Simulation summary

Within HSE06, Ba2MnO4 (space group I4/mmm) is found to have an optical dielectric constant of 5.44, a refractive index of 2.33, a Δn of 0.193, a normal-incidence reflectance below the band gap of 0.160 and a clamped-ion polarisability of 14.6 Å³ per formula unit.
Within GFN1-xTB (tight binding), GeSi3 (space group P2/m) (-1% biaxial strain in the (010) plane) is found to have a lowest optical phonon frequency at Γ (imaginary shown as negative) of 65.64 cm-1.
Within an estimate of Ce³⁺'s light (PBEsol ΔSCF and a learned potential's force constants), Ba2LuSbO6 (space group Fm-3m, cubic) is found to have an estimated Stokes shift for trivalent cerium of 0.22 eV and an estimated FWHM of each of the two Ce³⁺ emission bands at 300 K of 236 meV.
Within r2SCAN, LiBa2Ag4Al5 (space group Amm2, orthorhombic) is found to have an average volume per atom of 22.1 Å³ per atom.
An Ag vacancy in Ag2W2O7 (space group P-1, triclinic) (Wyckoff position 2i (0.22, 0.83, 0.54), chemical potentials set by the decomposition products) was studied in r2SCAN with HSE06 band edges (remark: further charges may be stable), where its formation energy for E_F in the middle of the band gap equals 0.63 eV.
Ti3TaRh2 (space group P4/mmm, tetragonal) was studied in r2SCAN, where its L* (CIELAB colour) equals 76, its CIE 1976 a* coordinate equals 2, its CIELAB b* equals 2 and its C*_ab equals 3.
Within r2SCAN, ZnGaAlS4 (space group I-4, tetragonal) (at a temperature of 300 K) is found to have a heat-carrier mean free path (median) of 190 nm, a v_median of heat-carrying phonons of 3.0 km/s and a median lifetime of the phonons responsible for heat conduction of 58 ps.
LaHfTaIr2 (space group I-4m2, tetragonal) was studied in r2SCAN, where its density of states at the Fermi energy including spin-orbit interaction equals 0.58 per eV per atom and its atomization energy per atom with SOC equals 6.85 eV/atom.
AlB3P2As2 (space group P3m1, trigonal) was studied in PBEsol, where its C33 equals 299.4 GPa, its C44 equals 57.95 GPa, its isotropic Poisson ratio (VRH) equals 0.250, its H_V (empirical estimate) equals 10.54 GPa, its polycrystalline longitudinal elastic wave velocity v_l equals 7.309 km/s and its S-wave velocity of the polycrystalline material equals 4.220 km/s.
Within r2SCAN+rVV10, ScPS4 (space group Pnna, orthorhombic) is found to have a volumetric mass density of 2.35 g cm⁻³, a decomposition energy ΔE_d (compound minus competing phases) of 29 meV atom⁻¹ and a cohesion energy of 4.41 eV/atom.
The (321) surface of Tc5BeSi2 (space group I4/mcm) was studied in r2SCAN, where its WF equals 4.52 eV.
Within r2SCAN+rVV10 with HSE06 band edges, tetragonal FeGa3(001) covered by cubic SrS(100) is found to have a valence band discontinuity ΔE_v (positive if higher in SrS) of -2.13 eV and a conduction band discontinuity ΔE_c (positive if higher in SrS) of 0.361 eV.
Within HSEsol, ordered In0.5Al0.5Sb (space group R3m, rhombohedral) ([11-20] axis strained by +1.6%, remaining dimensions unchanged) is found to have a calculated VBM–CBM gap of 0.82 eV.
Within r2SCAN with HSE06 band edges, a N-on-Si antisite defect in orthorhombic BeSiN2 is found to have a (+/0) CTL above the VBM of 2.77 eV, a (+/0) CTL below the CBM of 3.73 eV, a (0/-) CTL above the VBM of 3.59 eV, a (0/-) CTL below the CBM of 2.91 eV, a (-/2-) CTL above the VBM of 4.49 eV and a (-/2-) CTL below the CBM of 2.01 eV.
Within r2SCAN+rVV10, 1L-MoTe2 in contact with Pt(111) is found to have an unrelaxed W_sep of 1.45 J/m2, an interlayer distance of 2.50 Å, a contact work function of 5.84 eV and a vacuum level shift on adding the 2D layer of -1.36 eV.
N-type carriers in chalcopyrite LiAlTe2 was studied in r2SCAN+SOC, where its 600 K Seebeck coefficient when doped to 1e+18 carriers per cubic centimeter equals -580 μV/K, its 600 K Seebeck coefficient when doped to 1e+19 carriers per cubic centimeter equals -386 μV/K, its 600 K Seebeck coefficient when doped to 1e+20 carriers per cubic centimeter equals -214 μV/K and its 600 K Seebeck coefficient when doped to 1e+21 carriers per cubic centimeter equals -97 μV/K.